Simulation summary

| Compound | Symmetry | System | Method | Remark | Result | observed |
|---|---|---|---|---|---|---|
| CuInSb<sub>2</sub>Se<sub>5</sub> | #36 | - | r2SCAN+rVV10 | - | calculated least direct gap with spin-orbit coupling 0.42 eV | - |
| Cd<sub>3</sub>Te<sub>5</sub>Zn<sub>2</sub> | #8 | (100) plane strained biaxially by +0.8% | HSE06 | doubtful: the k-mesh, or the interpolation on it, may be too coarse | calculated smallest direct gap 1.659 eV | Zn0.40Cd0.60Te (alloy, F-43m): band gap 1.84 eV (film, 4.5 K, exciton photoluminescence plus binding energy) |
| BiCu<sub>2</sub>O<sub>4</sub> | #15 | point defect Pb<sub>Bi</sub>, 1 out of 4 | PBEsol+DMFT | - | largest lasting moment of a d shell in the paramagnet 0.362 μB; largest instantaneous moment of a d shell 0.865 μB | - |
| GeF4 | I-43m | at 2 GPa | HSE06+BSE | - | binding energy of the lowest direct exciton 3.071 eV; energy of the lowest bright exciton 5.792 eV; refractive index at 589 nm with excitons 1.464 | - |
| Ag<sub>2</sub>GaY<sub>4</sub>Zn | #166 | [1-100]–[11-20] shear strain: +3.38% | HSE06 | - | calculated band gap 0.0 eV | - |
| CrMn<sub>2</sub>O<sub>6</sub>Ta | #146 | - | r2SCAN+U | - | quadrupole coupling size (Ta) 60.0 MHz; highest NQR line (Ta) 12.9 MHz | - |
| Te<sub>2</sub>Y<sub>3</sub>Zn | #71 | - | r2SCAN+rVV10 | - | permittivity at 633 nm (ε1) 0.87; permittivity at 633 nm (ε2) 9.2 | - |
| hexagonal niobium nitride (10-10)/lanthanum oxybromide (001) interface | - | - | r2SCAN+rVV10 | - | shortest distance across 3.38 Å; interface dipole 0.52 eV | - |